Computed values

When rhombohedral In2GeS in R-3m, No. 166 is calculated with DFT (PBEsol), the ΔE_f is -0.16 eV per atom.

We ran HSE06 + SOC on mobile electrons in monoclinic YGaO3 in C2/c, No. 15 and found that its thermoelectric power at 600 K and a carrier density of 1e+18 cm⁻³ is -472 μV/K, its thermoelectric power at 600 K and a carrier density of 1e+19 cm⁻³ is -277 μV/K and its thermoelectric power at 600 K and a carrier density of 1e+20 cm⁻³ is -109 μV/K.

We ran an optimally tuned hybrid (PBE-based) on Li2Lu3HfTa2O11N in P1 and found that its optimally tuned short-range exact-exchange fraction is 22.3 % and its spread of the Wannier function used for tuning is 1.68 Å².

We ran DFT (r2SCAN) on Sc5PtAu2 in Pbam and found that its real permittivity ε′ at 633 nm is -1.3 and its ε_2 at 633 nm is 16.

We ran PET-OMAD-S (machine-learned potential) on tetragonal Sc4ZrCd5 in P4/mmm, No. 123 (remark: without LO-TO splitting) and found that its highest-frequency Γ mode without LO–TO splitting is 192 cm⁻¹.

We ran hybrid DFT (HSE06) on CuAu-ordered CuInS2 ((001)-plane biaxial strain: -0.5%) and found that its mean atomic volume is 21.5 Å^3/atom. In experiments on unstrained CuInS2 (I-42d), the volume is 21.22 Å³/atom (diffraction).

We ran MACE-MPA-0 (machine-learned potential) on triclinic ZnCdAl3GaO8 in P-1, No. 2 and found that its compression modulus is 183 GPa.

We ran HISS+SOC on orthorhombic KTlSeS in Ima2, No. 46 (ε = +2.25% along [010], all other strain components zero) and found that its theoretical E_g^dir is 2.386 eV.

We ran hybrid DFT (HSE06) on a neutral sodium vacancy (V_Na) (site 4 of 4) in monoclinic Na4FeO3 in Cc, No. 9 (32-atom host supercell, chemical potentials taken from the elemental phases) (remark: doubtful: it includes the strain energy of another functional's geometry) and found that its defect formation energy is 2.10 eV.

When trigonal ordered In0.5Ga0.5As in P3m1, No. 156 (SL with (m, n) = (3, 3)) is calculated with hybrid DFT (HSE06), the theoretical bandgap energy is 0.53 eV. In the lab, In0.5Ga0.5As (alloy, F-43m) shows a band gap of 0.75 eV.

When R-3m RbHoSe2(10-14) on Pn-3m Cu2O(110) is calculated with r2SCAN+rVV10, the work of separation per unit area is 1.08 J/m^2, the shortest interatomic distance across the interface is 2.23 Å and the interfacial dipole is -1.50 eV.

When hexagonal Ag2V2Te3 in P6_3/mmc, No. 194 is calculated with DFT (r2SCAN), the magnetic moment per atom is 0.00 μ_B/atom.

We ran DFT (r2SCAN) on rhombohedral Mn2NiCuSb2 in R3m, No. 160 and found that its site-resolved magnetic moment (Ni) is 0.35 Bohr magnetons and its site-resolved magnetic moment (Cu) is 0.09 Bohr magnetons.

When rhombohedral TlLuS2 in R-3m, No. 166 is calculated with r2SCAN + SOC, the intrinsic a-axis thermopower at 900 K is 5 μV/K and the undoped c-axis Seebeck coefficient at 900 K is 430 μV/K.

When orthorhombic CsLiThO3 in Cmcm, No. 63 is calculated with hybrid DFT (HSE06), the theoretical bandgap energy is 5.31 eV.

We ran DFT (r2SCAN) on the (001) surface of Ca4Ti3O10 in Pbca (ending in O over Ca, from the bulk band edges) and found that its surface electron affinity (EA) is 1.68 eV.

We ran PET-OMat-S (machine-learned potential) on dolomite CaMgC2O6 in R-3, No. 148 and found that its lowest Γ-point phonon frequency excluding acoustic modes (imaginary reported as negative) is 149.3 cm⁻¹.

When tetragonal TiHfSb in I4/mmm, No. 139 (lattice parameters set to TiTaSb values) is calculated with MS2, the density of states N(E) averaged over approximately E_F ± 0.2 eV is 0.947 states/eV per atom.

We ran r2SCAN + SOC on tetragonal Rb2NaHgF6 in I4/mmm, No. 139 and found that its orbital moment μ_L of Hg for spins parallel to the c axis is 0.236 Bohr magnetons and its Hg orbital moment for magnetization along the a axis is 0.079 Bohr magnetons.

When mobile electrons in tetragonal Dy2O2Te in I4/mmm, No. 139 is calculated with r2SCAN + SOC (remark: The undoped crystal's own electrons and holes change the coefficient by 10 μV/K or more up to 10¹⁸ per cm³ at 900 K, and the second set's often at heavier doping and lower temperature too. Those values hang on the gap, and on giving electrons and holes the same relaxation time. r2SCAN usually makes a gap too narrow. In the DFT code and without spin-orbit coupling, HSE06 gives these bands a gap of 1.68 eV), the thermoelectric power at room temperature and a carrier density of 1e+18 cm⁻³ is -634 μV/K, the thermoelectric power at room temperature and a carrier density of 1e+19 cm⁻³ is -436 μV/K, the thermoelectric power at room temperature and a carrier density of 1e+20 cm⁻³ is -237 μV/K and the thermoelectric power at room temperature and a carrier density of 1e+21 cm⁻³ is -55 μV/K.

When triclinic C16H14O2S in P-1, No. 2 is calculated with r2SCAN+rVV10, the number of electrons in occupied 2p states per C atom is 2.8, the carbon 2p band centre (filled states only, valence band top at zero) is -5.30 eV, the number of electrons in occupied 1s states per H atom is 0.7, the hydrogen 1s band centre (filled states only, valence band top at zero) is -6.30 eV, the number of electrons in occupied 2p states per O atom is 4.6 and the oxygen 2p band centre (filled states only, valence band top at zero) is -4.54 eV.

We ran DFT (r2SCAN) on Sc2AsPO6 in R3m and found that its lowest Γ-point phonon frequency excluding acoustic modes (imaginary reported as negative) is 99.12 cm⁻¹, its mean high-frequency relative permittivity is 3.643, its direction-averaged n(0) is 1.909 and its birefringence n_∥ − n_⊥ relative to the optic axis is -0.126.

When rhombohedral Na3Rh(NO2)6 in R-3m, No. 166 is calculated with DFT (r2SCAN), the E_above_hull is 65 meV/atom, the cohesive energy is 4.01 eV per atom and the D_calc is 2.77 g/cm3.

We ran r2SCAN+U on orthorhombic FeTaO4 in Pnc2, No. 30 and found that its splitting between the top valence band and the next same-spin band is 0.21 eV.